Computed values

- Ca2Mg2GeSi in P-6m2: HSE06 calculated band gap 0.00 eV
- LiNd₅Se₈ in I4̄, No. 82: HSE06 (remark: 4f levels left out) calculated band gap 2.23 eV
- RaIrF6 in R-3: HSE06 calculated band gap 2.16 eV
- FeIn₂AlO₆ in R3, No. 146: HSE06 calculated band gap 3.82 eV
- Ca₂MgO₃ in Immm, No. 71, (100) slab, t_film = 9.7 Å: r²SCAN+D3(BJ) calculated band gap 2.47 eV
- C₄O₂Se₄ in P2₁/c, No. 14, fixed C₄O₂S₄ cell: LDA calculated band gap 2.31 eV
- ordered Hf₀.₂₅Ti₀.₇₅N in Pmm2, No. 25: HSE06 calculated band gap 0.00 eV
- SnTiO3 in P21/m, (010) surface, 7.5 Å film: r2SCAN calculated band gap 2.90 eV; vs experiment: bulk SnTiO3 (R-3): band gap = 1.82 eV (powder, diffuse reflectance)
- KScBi₂O₆ in R3, No. 146: HSE06 calculated band gap 1.54 eV
- Na₂PaNpO₆ in P2₁/c, No. 14: HSE06 calculated band gap 3.11 eV
- Ca₃BiO₆ in R3̄, No. 148, fixed Sr₃BiO₆ cell: SCAN calculated band gap 0.00 eV
- MgZn₂SeTe₂ in P3m1, No. 156, fixed CdZn₂SeTe₂ cell: HSE03 calculated band gap 1.47 eV
- Ag₃Al in Cmmm, No. 65: HSE06 calculated band gap 0.00 eV
- Pr2Zr2O5S2 in I4/mmm: HSE06 calculated band gap 3.01 eV
- Cs₂Ta₂Te₃Se₃ in P3m1, No. 156: r²SCAN+rVV10 calculated band gap 0.00 eV
- Mn₄O₇F in Pc, No. 7: HSE06 calculated band gap 0.26 eV